First-principles data

When GaAl3N4 (space group P-4m2) (+1% biaxial strain in the (100) plane) is calculated with GW (G0W0@r2SCAN), the calculated band gap Eg is 4.6 eV. Measurements on Al0.75Ga0.25N (alloy, wurtzite, P63mc) find a band gap of 5.25 eV (film, 300 K, deep-UV photoluminescence).
We ran DFT-r2SCAN on KBa3TaO6 (space group R-3c) and found that its density ρ is 6.32 g/cm^3, its formation energy ΔEcp relative to the most competing phases is -37 meV per atom and its cohesive energy is 5.84 eV/atom.